{"compound": "Y12Co6Ni", "space_group": "No. 204", "method": "DFT-r2SCAN", "ħω_p [eV]": 1.57, "rms band velocity at the Fermi level [×10⁵ m/s]": 1.70, "electrical resistivity times electron MFP [×10⁻¹⁶ Ω m²]": 38.9, "transport spin polarisation [%]": -4}
{"compound": "Ag4ZnIn2", "space_group": "No. 12", "method": "DFT-r2SCAN", "C46 [GPa]": 4.4}
{"compound": "Mg5TaIr6", "space_group": "Immm", "method": "DFT-r2SCAN", "N_5d(EF) of Ta in states/(eV·Ta atom)": 0.36, "N_5d(EF) of Ir in states/(eV·Ir atom)": 0.33}
{"compound": "HfZrCoNi", "space_group": "Amm2", "system": "(110) surface, 6.3 Å film", "method": "DFT-HSE06", "electronic DOS in a window of about ±0.2 eV centered on the Fermi energy [states/eV per atom]": 0.601}
{"compound": "copper(II) metasilicate (CuSiO3)", "space_group": "No. 51", "method": "r2SCAN+D3(BJ)", "remark": "not the ground state", "net spin moment [Bohr magnetons per atom]": 0.2}
{"compound": "cerium nickel borocarbide (CeNi2B2C)", "space_group": "No. 139", "method": "DFT-r2SCAN", "incompressibility [GPa]": 181}
{"compound": "YSc2ZnO", "space_group": "No. 123", "method": "DFT-r2SCAN", "400–700 nm absorption cross section per volume of a sphere in water in the small-particle limit [μm²/μm³]": 19, "700–1350 nm absorption cross section per volume of a sphere in water in the small-particle limit [μm²/μm³]": 4.1}
{"compound": "La3Sb5O12", "space_group": "No. 217", "system": "point defect Cd_Sb", "method": "r2SCAN, against HSE06's band edges", "donor level below the CBM [eV]": 2.97, "acceptor level position above Ev [eV]": 1.34}
{"compound": "SrRhSi2", "space_group": "No. 11", "method": "DFT-r2SCAN", "400–700 nm absorption cross section per volume of a sphere in water in the small-particle limit [μm²/μm³]": 16, "700–1350 nm absorption cross section per volume of a sphere in water in the small-particle limit [μm²/μm³]": 6.0}
{"compound": "Pd6Ag3Sb", "space_group": "No. 11", "method": "DFT-r2SCAN", "width of the hyperbolic energy window [eV]": 0.00, "chroma √(a*² + b*²)": 5.9, "CIE L*": 82, "CIELAB a*": -1, "b* value": 6, "plasma energy (minimum over polarisation directions) [eV]": 3.41}
{"compound": "Ti3Ru2Cu", "space_group": "No. 123", "method": "DFT (LDA)", "remark": "doubtful: it includes the strain energy of another functional's geometry", "formation enthalpy [eV/atom]": -0.5}
{"compound": "calcium dioxide (CaO2)", "space_group": "No. 63", "system": "biaxial ε∥ = +3%, (001) plane", "method": "AM05", "energy relative to the unstrained structure [meV/atom]": 9.389, "average in-plane stress (tensile positive) [GPa]": 3.387}
{"compound": "double perovskite Sr2YSbO6", "system": "point defect W_Sb", "method": "DFT-HSE06", "transition level ε(+/0) measured from the VBM [eV]": 3.99, "transition level ε(+/0) measured down from the CBM [eV]": 1.78, "transition level ε(0/−) measured from the VBM [eV]": 4.59, "transition level ε(0/−) measured down from the CBM [eV]": 1.18}
{"compound": "SrNi2B2", "space_group": "No. 63", "system": "(0 0 1) surface, terminated by half a layer of Sr, with B beneath", "method": "DFT-r2SCAN", "surface energy γ [J/m^2]": 0.9}
{"compound": "rock salt thorium nitride", "method": "the RPA on the volume (on r2SCAN's orbitals)", "RPA equilibrium volume [A^3/atom]": 17.15, "experimental value": "volume 17.01 Å³/atom (diffraction)"}
{"compound": "Sn(OH)Br", "space_group": "No. 12", "method": "r2SCAN+rVV10", "valence-band density-of-states effective mass [m_e]": 2.9, "effective density of states in the valence band at 300 K [cm^-3]": 1.3e+20, "valence-band separation Ev1 − Ev2 [eV]": 0.18}